{"compound": "Nd2Ni2Cd", "space_group": "P4/mbm", "method": "r2SCAN meta-GGA", "stiffness matrix element C11 [GPa]": 96.1, "stiffness matrix element C12 [GPa]": 61.8, "stiffness matrix element C13 [GPa]": 59.7, "stiffness matrix element C33 [GPa]": 100, "stiffness matrix element C44 [GPa]": 37.2, "stiffness matrix element C66 [GPa]": 37.7}
{"compound": "Ti6C5", "space_group": "C2/m", "method": "r2SCAN meta-GGA", "mean ε2 over 800–2500 nm (interband only, no Drude term)": 21}
{"compound": "Zr2TeS3", "space_group": "#12", "system": "conduction electrons", "method": "HSE06 + spin-orbit coupling", "(PF/τ)_max (300 K) [×10¹⁰ W/(m K² s)]": 17, "(PF/τ)_max (600 K) [×10¹⁰ W/(m K² s)]": 44, "(PF/τ)_max (900 K) [×10¹⁰ W/(m K² s)]": 64}
{"compound": "WRh2Ir", "space_group": "#38", "method": "r2SCAN meta-GGA", "interband imaginary permittivity ε″ at 0.5 eV": 61, "interband imaginary permittivity ε″ at 0.75 eV": 46, "interband imaginary permittivity ε″ at 1 eV": 35, "interband imaginary permittivity ε″ at 1.25 eV": 32, "interband imaginary permittivity ε″ at 1.5 eV": 34, "interband imaginary permittivity ε″ at 2 eV": 42}
{"compound": "RbYO2", "space_group": "#166", "method": "HSE06 hybrid DFT", "calculated Eg [eV]": 5.2}
{"compound": "Cu3AsTe4", "space_group": "#121", "system": "V_{As}^{0} center, calculated in a cell of 32 atoms", "method": "HSE12s", "DOS within ~0.4 eV of EF [states/eV per atom]": 0.380}
{"compound": "columbite-type magnesium metavanadate", "system": "H_{i} center", "method": "r2SCAN with HSE06 band edges", "unpaired electron number in the q = +1 state": 0.00, "unpaired electron number in the q = 0 state": 1}
{"compound": "Ce7Ir3", "space_group": "#186", "method": "r2SCAN meta-GGA", "atomic volume [Å³/atom]": 27}
{"compound": "Hf2ZrSiO8", "space_group": "P-42m", "method": "DFT (PBEsol)", "E_f [eV/atom]": -3.4}
{"compound": "MoFe5", "space_group": "F-43m", "method": "r2SCAN meta-GGA", "Mo local moment [μ_B]": -0.96}
{"compound": "Sr(H2PO2)2", "space_group": "C2/c", "method": "r2SCAN+rVV10", "incompressibility [GPa]": 23}
{"compound": "InGaAsSb", "space_group": "Pmn21", "method": "DFT (PBEsol)", "E_f [eV/atom]": -0.1}
{"compound": "Sc2MnAl", "space_group": "#123", "method": "r2SCAN meta-GGA", "average QTAIM atomic volume of Sc [Å3]": 12.7, "average QTAIM atomic volume of Mn [Å3]": 25.2, "average QTAIM atomic volume of Al [Å3]": 26.8}
{"compound": "CsYCdSe3", "space_group": "#63", "method": "HSE06 hybrid DFT", "calculated minimum direct energy gap [eV]": 3.14, "expt.": "optical gap = 2.54 eV (for light along the 11.1 Å axis, at an unstated temperature, by optical absorption, on a single crystal)"}
{"compound": "Sr3Au3Sn2", "space_group": "#63", "method": "r2SCAN meta-GGA", "atomic volume [Å³/atom]": 28}
{"compound": "Nb3ZnN", "space_group": "#63", "method": "r2SCAN meta-GGA", "G-modulus [GPa]": 99, "Young's modulus [GPa]": 257}
{"compound": "Sn2SiGe3", "space_group": "Cm", "method": "SOGGA", "DOS within ~0.2 eV of EF [states/eV per atom]": 0.025}
{"compound": "Fe6AlSn", "space_group": "P4/mmm", "method": "r2SCAN meta-GGA", "main component Vzz of the EFG tensor at Al [×10²¹ V/m²]": 0.09, "Al-site field-gradient asymmetry parameter": 0.00, "unsigned quadrupole coupling constant (QCC) of Al [MHz]": 0.321, "highest NQR transition frequency for Al [MHz]": 0.096, "main component Vzz of the EFG tensor at Sn [×10²¹ V/m²]": 1.60, "Sn-site field-gradient asymmetry parameter": 0.00}
{"compound": "diiridium trisulfide (Ir2S3)", "space_group": "#60", "method": "r2SCAN+D4", "calculated minimum direct energy gap [eV]": 1.16}
{"compound": "BaLaMnRuO6", "space_group": "#82", "method": "MACE-MPA-0 (machine-learned potential)", "atomic volume [Å³/atom]": 13}
{"compound": "Y2Co3Ga9", "space_group": "#63", "method": "r2SCAN meta-GGA", "plasma energy ħω_p [eV]": 2.90, "rms electron group velocity at EF [×10⁵ m/s]": 3.78, "product of resistivity and mean free path [×10⁻¹⁶ Ω m²]": 23.7, "smallest principal plasma frequency [eV]": 2.19, "maximum plasma frequency [eV]": 3.26, "resistivity scaling figure of merit ρλ for the best axis [×10⁻¹⁶ Ω m²]": 19.1}
{"compound": "Ru7Ni3", "space_group": "#12", "method": "SevenNet-l3i5 (machine-learned potential)", "atomic volume [Å³/atom]": 13}
{"compound": "Rb3TlCl4", "space_group": "I4/mmm", "method": "HSE06 hybrid DFT", "calculated Eg [eV]": 4.8}
{"compound": "Co2O(PO4)", "space_group": "I41/amd", "method": "r2SCAN meta-GGA", "Neel temperature [K]": 460, "T_MFA [K]": 647, "Curie-Weiss temperature θCW [K]": -234, "magnon energy bandwidth [meV]": 140, "fastest spin-wave speed [km/s]": 34, "magnon velocity (minimum) [km/s]": 23}
{"compound": "Sc6Ge2PS3", "space_group": "#12", "method": "r2SCAN meta-GGA", "resistivity–mean free path product along the worst axis [×10⁻¹⁶ Ω m²]": 34.8}
{"compound": "HfCo3B2", "space_group": "#191", "method": "r2SCAN meta-GGA", "remark": "metallic, and in good metals electrons carry most of the heat", "ratio of bulk modulus to shear modulus": 1.55, "P-wave velocity VP [km/s]": 6.99, "transverse sound velocity [km/s]": 4.12, "average sound speed v_avg [km/s]": 4.56, "θD [K]": 630, "minimum lattice thermal conductivity [W/(m K)]": 1.8}
{"compound": "HoIrGe2", "space_group": "Immm", "method": "r2SCAN meta-GGA", "total DOS at the Fermi energy calculated with SOC [per eV per atom]": 0.28}
{"compound": "zinc-blende boron monoarsenide", "system": "Ni_{i} diffusion, neutral charge state", "method": "RPA+ on HSE06's orbitals", "remark": "this method missed its lab check", "migration energy for three-dimensional diffusion [eV]": 1.05}
{"compound": "Zn7P", "space_group": "#225", "method": "PET-MAD-S 1.6 (machine-learned potential)", "atomic volume [Å³/atom]": 14}
{"compound": "Sc3RuAl2", "space_group": "#123", "method": "r2SCAN meta-GGA", "ε′(633 nm)": 6.0, "Im(ε) at 633 nm": 30}
{"compound": "TaMo2Pt", "space_group": "#131", "method": "DFT (PBEsol)", "E_f [eV/atom]": -0.2}
{"compound": "Cs3MnCl5", "space_group": "#140", "method": "r2SCAN+U+rVV10", "stiffness matrix element C11 [GPa]": 24.3, "stiffness matrix element C12 [GPa]": 9.3, "stiffness matrix element C13 [GPa]": 13.2, "stiffness matrix element C33 [GPa]": 25.5, "stiffness matrix element C44 [GPa]": 12.7, "stiffness matrix element C66 [GPa]": 9.9}